First-principles data

MgZnMn2O6 [R3, rhombohedral] (T = 600 K) was studied in r2SCAN+U, where its median MFP of heat-carrying phonons equals 33 nm, its median speed of heat-carrying phonons equals 4.2 km s⁻¹ and its median relaxation time of heat-carrying phonons equals 6.6 ps.
Within r2SCAN, La2IrCu [P2_1/m, monoclinic] is found to have a N(EF) including spin-orbit coupling of 0.70 per eV per atom and an E_coh (SOC) of 5.03 eV atom⁻¹.
Within r2SCAN, the point defect Ni_{Si} (next to 2 Si and 6 Zr) in zirconium disilicide [C2/c, monoclinic] (1/20 substitution) is found to have a unit-cell edge length a of 3.694 angstrom, a unit-cell edge length b of 14.79 angstrom, a c lattice constant of 3.673 angstrom, an average distance from the dopant site to its 8 nearest neighbors of 2.667 angstrom and a relative change in volume per atom of -0.178 %.
Within r2SCAN, antimony tribromide [R-3c, rhombohedral] is found to have a formation energy per atom of -0.6 eV atom⁻¹. In experiments on SbBr3 (orthorhombic), the formation enthalpy is -259.4 kJ/mol (298 K).
W5Ir4Ta metallic glass was studied in r2SCAN (remark: a learned potential made the glass; this method failed its lab check), where its total thermal conductivity λ at T = 100 K equals 1.99 W m-1 K-1, its total thermal conductivity λ at T = 150 K equals 2.80 W m-1 K-1, its total thermal conductivity λ at T = 200 K equals 3.58 W m-1 K-1, its total thermal conductivity λ at T = 250 K equals 4.35 W m-1 K-1, its total thermal conductivity λ at T = 400 K equals 6.71 W m-1 K-1 and its total thermal conductivity λ at T = 500 K equals 8.32 W m-1 K-1.
Within r2SCAN, Ti2AuBe2 [P4/mbm] is found to have a mass density of 7.83 g/cm³, an E_hull (compound itself excluded from the hull) of -45 meV atom⁻¹, an E_coh of 4.46 eV atom⁻¹ and a total DOS at the Fermi energy of 0.45 per eV per atom.
Within r2SCAN, Ba10SrLa [I4/mmm, tetragonal] is found to have a lowest ω_opt(Γ) (< 0 if imaginary) of 34.53 cm^-1.
The point defect Te_{Ga} in α-silver gallium oxide (1/13 substitution) was studied in OFR2 (remark: doubtful: it includes the strain energy of another functional's geometry), where its ΔE_sub equals 4.9 eV.
NaLi2US4 [I-4m2, tetragonal] was studied in r2SCAN, where its cell volume per atom equals 20 Å3/atom.
Within r2SCAN+D4 with the gap of HSE06, AlSiS [R-3m, rhombohedral] (remark: the shortest wavelength that was tried) is found to have a shortest anomalous-dispersion wavelength λ_min of a waveguide of 922 nm.
Within r2SCAN, the (001) surface of TiWCu [P4/nmm, tetragonal] (Ti termination above W) is found to have a work function Φ of 3.4 eV.
Eu6NpO12 [R-3] was studied in HSE06, where its calculated Eg equals 3.2 eV.
Na2MnGe2Se6 [I4/mcm] (on the r2SCAN+rVV10 structure) was studied in HISS, where its calculated Eg equals 2.7 eV. In experiments on it, the optical gap is 1.93 eV (an indirect gap, at an unstated temperature, by UV-vis-NIR spectroscopy).
KLi2NbSe4 [I-42m, tetragonal] was studied in r2SCAN+rVV10, where its calculated Eg equals 1.8 eV.
KCdInCl4 [P2_1/m, monoclinic] was studied in r2SCAN+rVV10, where its formation energy per atom equals -1.5 eV atom⁻¹.
Within r2SCAN, Fe3Pd12Cu [P4/mmm, tetragonal] is found to have a Bader partial charge averaged over Fe sites of 0.85 e, a Bader partial charge averaged over Pd sites of -0.24 e and a Bader partial charge averaged over Cu sites of 0.28 e.